Calculated properties

DFT-r2SCAN predicts that Pa2Am4O11 (C2, #5) has a Pa local moment of 0.10 Bohr magnetons. DFT-r2SCAN gives diiron carbide (Pbcn, #60) a Fe local moment of 1.97 Bohr magnetons and a C local moment of -0.16 Bohr magnetons. r2SCAN+rVV10 predicts that RaPa2S5 (I4/mcm, #140) has a Pa local moment of 0.78 Bohr magnetons. r2SCAN+U predicts that Fr2CrH4F10 (P21/c) has a Cr local moment of 1.62 Bohr magnetons. DFT-r2SCAN predicts that MnV2Se2S2 (C2/m, #12) has a Mn local moment of 4.29 Bohr magnetons, a V local moment of -1.71 Bohr magnetons, a Se local moment of 0.11 Bohr magnetons and a S local moment of 0.08 Bohr magnetons. r2SCAN+U gives Ag2Ni2F7 (Fd-3m, #227) an Ag local moment of 0.31 Bohr magnetons. DFT-r2SCAN predicts that bcc cobalt has a Co local moment of 2.03 Bohr magnetons. Experiment gives Co (Im-3m) an ordered moment of 1.7 μB (film, for Co). r2SCAN+rVV10 predicts that BaNiPuSe3 (Cmcm, #63) has a Ni local moment of -0.77 Bohr magnetons and a Pu local moment of 4.61 Bohr magnetons. r2SCAN+rVV10 predicts that EuICl (Pnma, #62) has a Eu local moment of 6.89 Bohr magnetons and an I local moment of -0.03 Bohr magnetons. DFT-r2SCAN predicts that Cr2MnCo (Pmmm, #47) has a Mn local moment of 3.26 Bohr magnetons and a Co local moment of 1.26 Bohr magnetons. r2SCAN+U gives RbPb2UBr8 (P2/m) a U local moment of 2.77 Bohr magnetons. r2SCAN+rVV10 predicts that CePu2Br6 (C2/m) has a Ce local moment of 1.40 Bohr magnetons and a Pu local moment of 5.32 Bohr magnetons. r2SCAN+U+rVV10 gives Na2Mn2Br7 (C2/m) a Mn local moment of 4.24 Bohr magnetons. r2SCAN+U gives BaFe(SeO4)2 (P-1, #2) a Fe local moment of 3.51 Bohr magnetons. r2SCAN+rVV10 gives ordered Ta0.5Nb0.5Se2 (P-6m2, #187) a Ta local moment of 0.40 Bohr magnetons and a Nb local moment of 0.54 Bohr magnetons. DFT-r2SCAN gives Ti3MnAl2 (Cmmm, #65) a Mn local moment of -0.67 Bohr magnetons.